{"formula": "fcc Pb", "xc": "DFT-r2SCAN", "superconducting gap spread [%]": 40, "London penetration length [nm]": 34, "superconducting coherence length [nm]": 91, "electronic heat capacity coefficient renormalised by electron-phonon coupling [mJ/(K² mol of formula units)]": 3.1, "N(EF) for both spins [per eV per atom]": 0.49, "unscreened plasma energy ħω_pl [eV]": 9.4, "measured": "Sommerfeld coefficient 3.14 mJ/(mol K²) (normal state), plasma energy 7.36 eV (Drude fit by eye to infrared optical constants)"}
{"formula": "Ta", "sg": "Im-3m", "xc": "PBEsol + spin-orbit coupling", "superconducting gap spread [%]": 26, "London penetration length [nm]": 31, "superconducting coherence length [nm]": 54, "electronic heat capacity coefficient renormalised by electron-phonon coupling [mJ/(K² mol of formula units)]": 6.0, "N(EF) for both spins [per eV per atom]": 1.30, "unscreened plasma energy ħω_pl [eV]": 8.9, "measured": "Sommerfeld coefficient 5.9 mJ/(mol K²) (bcc), plasma energy 7.2 eV (295 K, Drude fit)"}